## P-421c Pd4S(100) on P63/mmc Pt2B(0001)
r2SCAN+rVV10 results
work per unit area to separate the interface into two free surfaces: 3.65 J m-2
minimum distance across the interface d_min: 2.73 Å
work function difference (film minus the substrate): -0.48 eV

## ordered K₀.₇₅Li₀.₂₅Si (010) [Pnma, no. 62], half a plane of Li termination above K
DFT (r2SCAN) results
outward displacement of the outermost Li atoms relative to the slab centre: -0.21 Å

## Mg2TeSe [Cm]
r2SCAN + spin-orbit coupling results
spin splitting of the valence band: 0.00 meV
valence-band spin-splitting coefficient α: 0.11 eV Å
spin-splitting energy ΔE (CB): 0.00 meV

## In₂Ag₂GeSe₆ [Cc, no. 9]
HSE06 + spin-orbit coupling results
intrinsic Seebeck coefficient at 900 K with DOS scattering: -736 μV/K

## CrLuO₄ [I4₁22, no. 98]
r2SCAN+U results
magnetisation μ_0M: 0.15 T

## MoHoO₄F [P2₁/c, no. 14]
DFT (r2SCAN) results
energy separation between the two highest valence bands: 0.02 eV

## WMnZnO₆ [P4₂nm, no. 102]
r2SCAN+U results
n-type DOS effective mass: 1.5 m_e
conduction band effective density of states N_c at 300 K: 4.7e+19 cm⁻³
energy separation to the next conduction band of the same spin: 0.23 eV
effective mass (holes): 2.0 m_e
DOS effective mass m*_DOS (holes): 1.9 m_e
hole effective density of states (Nv) at 300 K: 6.7e+19 cm⁻³

## CuLaSrTeS₂ [Cmcm, no. 63]
r2SCAN+rVV10 shifted to the HSE06 gap results
calculated E_onset − E_g: 0.82 eV
direct absorption onset at α = 10 μm⁻¹: 3.31 eV
589 nm absorption coefficient due to k-conserving transitions: 0.30 per μm
photovoltaic efficiency limit of a 0.5 μm film from direct optical transitions: 11.5 %

## SnPd₆Ba₂As [R3̄m, no. 166]
DFT (r2SCAN) results
B_0: 85 GPa

## Rh₃Y₄Ge [Pmm2, no. 25]
DFT (r2SCAN) results
bare conduction-electron plasma energy E_p: 2.28 eV
minimum unscreened plasma energy over polarizations: 1.46 eV
lowest plasmon frequency: 13.40 eV
plasmonic quality factor −ε_1/ε_2 at 633 nm: 0.12
solar absorptance at zero transmittance: 41 %
visible light transmittance of a 10 nm film: 23 %

## HfGe [Fm3̄m, no. 225]
hybrid DFT (HSE06) results
calculated bandgap energy: 0.00 eV
experiment: HfGe (Pnma): band gap 0 eV (metallic, no gap)

## MgAl2O4 spinel [Fd-3m], +2% uniaxial strain along [110], other dimensions held
DFT-PBEsol results
E(ε) − E(0): 4.037 meV/atom
σ_uniaxial (tensile > 0): 6.692 GPa

## As4Te4 [P21/c], (22-1) surface
r2SCAN+rVV10 results
surface energy per unit area: 0.20 J m-2

## ordered RhCd₀.₅Zn₁.₅ [Cmmm, no. 65]
revTPSS results
DOS near E_F (about ±0.2 eV): 0.327 states/eV per atom

## CsNaTiO3 [Cmcm], O vacancy, site 8e at 0.29 0 0
r2SCAN with HSE06 band edges results
remark: further charges may be stable
no. of unpaired electrons for defect charge +2: 0.00
no. of unpaired electrons for defect charge +1: 1
no. of unpaired electrons for defect charge 0: 0.00

## Mo₄Nd₂TlLiO₁₆ [C2/c, no. 15]
hybrid DFT (HSE06) results
remark: 4f levels left out
calculated bandgap energy: 3.82 eV

## Bi₂Sc₄O (001) [I4/mmm, no. 139], Sc termination above Bi
DFT (r2SCAN) results
WF: 2.89 eV

## Tl₂Rb₃I₅ [C2/m, no. 12], Tl on the Rb site (Tl_Rb), site 4i at 0.2 0 0.8, in the growth that favours it most
r2SCAN+rVV10 with HSE06 band edges results
remark: further charges may be stable
formation energy (E_F = E_g/2): 0.00 eV

## MgZnSnSe4 [I-4]
r2SCAN + spin-orbit coupling results
undoped electrical conductivity over relaxation time along the a axis at 900 K: 0.00023 ×10¹⁸ per Ω m s
intrinsic c-axis conductivity per unit relaxation time (σ_c/τ) at T = 900 K: 0.00018 ×10¹⁸ per Ω m s

## C16H14N2OS [P21]
r2SCAN+rVV10 results
n-type DOS effective mass: 13 m_e
conduction band effective density of states N_c at 300 K: 1.1e+21 cm⁻³
energy difference between the first and second conduction bands: 0.00 eV
effective mass (holes): 3.4 m_e
DOS effective mass m*_DOS (holes): 4.0 m_e
hole effective density of states (Nv) at 300 K: 2e+20 cm⁻³

## GaBiO₃ [R3c, no. 161]
DFT (r2SCAN) results
mean atomic volume: 12.1 Å3/atom

## FeGeF₄ [Pmn2₁, no. 31]
r2SCAN+U results
calculated direct band gap: 3.55 eV

## PbZrO₃(100) deposited on Ag₂SeO₄(011)
r2SCAN+rVV10 with HSE06 band edges results
valence band offset of the film with respect to the substrate: 0.830 eV
conduction band offset of the film with respect to the substrate: 2.33 eV

## Be₁₁Cu₂Mn₃ [Pm3̄m, no. 221]
DFT (r2SCAN) results
ρ: 4.34 g/cm³
energy relative to competing phases: 156 meV/atom
E_coh: 3.74 eV atom⁻¹
total density of states (TDOS) at E_F: 0.28 per eV per atom

## C₂H₈NNaO₆P₂ [P1̄, no. 2]
r2SCAN+rVV10 and r2SCAN results
Fröhlich coupling constant α for electrons: 2.52
polaron binding energy for electrons: 182 meV
electron polaron effective mass: 1.3 m_e
Fröhlich coupling constant α for holes: 5.39
hole polaron binding energy: 407 meV
average energy of the polar longitudinal-optic modes: 69 meV

## defect chalcopyrite Ga₂ZnTe₄
r2SCAN+rVV10 and r2SCAN results
remark: signs depend on the cell's orientation
piezoelectric stress coefficient e14: 0.04 C/m²
piezoelectric stress coefficient e15: 0.04 C/m²
piezoelectric stress coefficient e31: 0.03 C/m²
piezoelectric stress coefficient e36: 0.06 C/m²

## Mo₂W₂C₃O₂ (101̄4) [R3̄m, no. 166]
DFT (r2SCAN) results
surface energy per unit area: 3.21 J m-2

## Sn₂Pd₃Rh [Pmc2₁, no. 26]
DFT (r2SCAN) results
resistivity × MFP, worst axis: 41.4 ×10⁻¹⁶ Ω m²

## InAu₂Er₂ [P4/mbm, no. 127]
DFT (r2SCAN) results
plasma frequency: 4.12 eV
v_F,rms: 5.22 ×10⁵ m/s
resistivity–mean free path product (ρλ): 16.7 ×10⁻¹⁶ Ω m²
smallest principal plasma frequency: 3.08 eV
largest principal value of ω_p: 5.65 eV
ρλ along the most favorable axis: 9.14 ×10⁻¹⁶ Ω m²

## glassy Si₀.₅₆Li₀.₂₉Y₀.₁₅O₁.₄₉
r2SCAN+rVV10 results
remark: a learned potential made the glass
mass density: 2.95 g/cm³

## ordered K₀.₅Li₀.₅HgF₄ [P1̄, no. 2]
DFT (r2SCAN) results
K 3p PDOS per atom integrated over occupied states: 6.0
VBM-referenced center of mass of the occupied K 3p partial DOS: -9.74 eV
Hg 5d PDOS per atom integrated over occupied states: 9.5
VBM-referenced center of mass of the occupied Hg 5d partial DOS: -5.22 eV
F 2p PDOS per atom integrated over occupied states: 5.6
VBM-referenced center of mass of the occupied F 2p partial DOS: -2.25 eV

## Sn₂Hf [Cmcm, no. 63], -2.25% biaxial strain in the (001) plane, other dimensions held
DFT (r2SCAN) results
minimum optical phonon frequency ω_min at the Γ point (imaginary modes negative): 67.77 cm^-1